Simulation summary

[DFT (PBEsol)] CoNiSi4 (P4/mmm, no. 123): average linear thermal expansion coefficient at room temperature = 8.307 ppm/K, average Grüneisen parameter at room temperature = 1.657, isobaric heat capacity at room temperature = 127.68 J/(mol K), S at 298.15 K = 117.30 J/(mol K)
[DFT (PBEsol)] rock-salt PbTe (Fm-3m): average linear thermal expansion coefficient at room temperature = 18.71 ppm/K, average Grüneisen parameter at room temperature = 2.087, isobaric heat capacity at room temperature = 51.10 J/(mol K), S at 298.15 K = 109.04 J/(mol K); vs experiment: linear thermal expansion coefficient = 19.6 10⁻⁶/K (powder, 300 K, smoothed fit to measured a(T), Rietveld refinement), Grüneisen parameter = 2 (approximate value), heat capacity = 50.7 J/(mol K), standard entropy = 110 J/(mol K) (298 K)
[PET-OMAD-S (machine-learned potential)] Hf3TaC4 (Pm-3m, no. 221): average linear thermal expansion coefficient at room temperature = 5.934 ppm/K, average Grüneisen parameter at room temperature = 1.712, isobaric heat capacity at room temperature = 152.00 J/(mol K), S at 298.15 K = 161.76 J/(mol K)
[DFT (PBE)] rock-salt cadmium(II) oxide (CdO): average linear thermal expansion coefficient at room temperature = 14.02 ppm/K, average Grüneisen parameter at room temperature = 1.998, isobaric heat capacity at room temperature = 46.26 J/(mol K), S at 298.15 K = 58.94 J/(mol K); vs experiment: linear thermal expansion coefficient = 13.2 10⁻⁶/K (293 K), heat capacity = 43.4 J/(mol K) (298.15 K, evaluated compilation), standard entropy = 54.8 J/(mol K) (298.15 K, evaluated compilation)
[PET-OMAD-S (machine-learned potential)] B2 YCu: average linear thermal expansion coefficient at room temperature = 14.16 ppm/K, average Grüneisen parameter at room temperature = 1.528, isobaric heat capacity at room temperature = 49.58 J/(mol K), S at 298.15 K = 85.12 J/(mol K)
[DFT (LDA)] rock-salt sodium fluoride (NaF) (Fm-3m, no. 225): average linear thermal expansion coefficient at room temperature = 26.31 ppm/K, average Grüneisen parameter at room temperature = 1.527, isobaric heat capacity at room temperature = 45.98 J/(mol K), S at 298.15 K = 47.54 J/(mol K); vs experiment: linear thermal expansion coefficient = 36 10⁻⁶/K (NaCl type), Grüneisen parameter = 1.72 (298.15 K, thermodynamic), heat capacity = 11 cal/(mol K) (298 K), standard entropy = 51.3 J/(mol K) (villiaumite)
[DFT (PBEsol)] hexagonal magnesium diboride (MgB2): average linear thermal expansion coefficient at room temperature = 8.353 ppm/K, in-plane (⊥ c) coefficient of linear thermal expansion at room temperature = 5.683 ppm/K, α_c at room temperature = 13.70 ppm/K, average Grüneisen parameter at room temperature = 1.299, isobaric heat capacity at room temperature = 49.47 J/(mol K), S at 298.15 K = 34.68 J/(mol K); vs experiment: linear thermal expansion coefficient = 8.3 10⁻⁶/K (298 K, approximate value), linear thermal expansion coefficient = 5.4 10⁻⁶/K (in the basal plane, 250 K, neutron powder diffraction), linear thermal expansion coefficient = 11.4 10⁻⁶/K (along c, 250 K, neutron powder diffraction), heat capacity = 48 J/(mol K) (300 K), standard entropy = 8.6 cal/(mol K) (298 K)
[DFT (PBEsol)] Al2Ir (P4/mmm, no. 123): average linear thermal expansion coefficient at room temperature = 6.183 ppm/K, average Grüneisen parameter at room temperature = 1.270, isobaric heat capacity at room temperature = 68.34 J/(mol K), S at 298.15 K = 89.82 J/(mol K)
[PET-OMAD-S (machine-learned potential)] indium(III) antimonide-I (InSb): average linear thermal expansion coefficient at room temperature = 0.335 ppm/K, average Grüneisen parameter at room temperature = 0.040, isobaric heat capacity at room temperature = 48.34 J/(mol K), S at 298.15 K = 87.78 J/(mol K); vs experiment: linear thermal expansion coefficient = 4.9 10⁻⁶/K (zincblende, 300 K), Grüneisen parameter = 0.5 (298 K), heat capacity = 49.4 J/(mol K) (sphalerite, 298.2 K), standard entropy = 86.2 J/(mol K) (zincblende, 298 K)
[DFT (PBEsol)] zinc-blende BP (F-43m): average linear thermal expansion coefficient at room temperature = 2.889 ppm/K, average Grüneisen parameter at room temperature = 0.697, isobaric heat capacity at room temperature = 29.38 J/(mol K), S at 298.15 K = 19.810 J/(mol K); vs experiment: linear thermal expansion coefficient = 3.2 10⁻⁶/K (zinc blende, 300 K, single-crystal XRD plus neutron powder diffraction), heat capacity = 29.6 J/(mol K) (cubic), standard entropy = 27 J/(mol K)
[DFT (PBEsol)] fcc copper (Cu): average linear thermal expansion coefficient at room temperature = 14.14 ppm/K, average Grüneisen parameter at room temperature = 2.033, isobaric heat capacity at room temperature = 24.24 J/(mol K), S at 298.15 K = 31.24 J/(mol K); vs experiment: linear thermal expansion coefficient = 16.5 10⁻⁶/K (fcc, 298 K), Grüneisen parameter = 2 (295 K, from tabulated expansion), heat capacity = 24.5 J/(mol K) (solid), standard entropy = 33.1 J/(mol K) (fcc, 298 K)
[DFT (PBEsol)] Mo3W (Fm-3m): average linear thermal expansion coefficient at room temperature = 4.812 ppm/K, average Grüneisen parameter at room temperature = 1.662, isobaric heat capacity at room temperature = 95.28 J/(mol K), S at 298.15 K = 118.40 J/(mol K)
[DFT (LDA)] Mg8SiGe3 (Pm-3m): average linear thermal expansion coefficient at room temperature = 14.53 ppm/K, average Grüneisen parameter at room temperature = 1.371, isobaric heat capacity at room temperature = 279.6 J/(mol K), S at 298.15 K = 338.9 J/(mol K)
[DFT (PBEsol)] cubic aluminum arsenide (AlAs): average linear thermal expansion coefficient at room temperature = 3.906 ppm/K, average Grüneisen parameter at room temperature = 0.530, isobaric heat capacity at room temperature = 44.24 J/(mol K), S at 298.15 K = 55.32 J/(mol K); vs experiment: linear thermal expansion coefficient = 5.2 10⁻⁶/K (sphalerite, 300 to 1100 K, mean, from lattice parameter data), Grüneisen parameter = 0.66 (high-temperature value, thermal expansion), heat capacity = 46.8 J/(mol K) (300 K, listed as cv), standard entropy = 60.25 J/(mol K) (298.15 K)
[DFT (LDA)] rock-salt ScP (Fm-3m): average linear thermal expansion coefficient at room temperature = 8.878 ppm/K, average Grüneisen parameter at room temperature = 1.426, isobaric heat capacity at room temperature = 44.10 J/(mol K), S at 298.15 K = 44.66 J/(mol K)
[PET-OMAD-S (machine-learned potential)] CsRbF2 (P4/mmm): average linear thermal expansion coefficient at room temperature = 41.20 ppm/K, average Grüneisen parameter at room temperature = 1.974, isobaric heat capacity at room temperature = 103.92 J/(mol K), S at 298.15 K = 178.32 J/(mol K)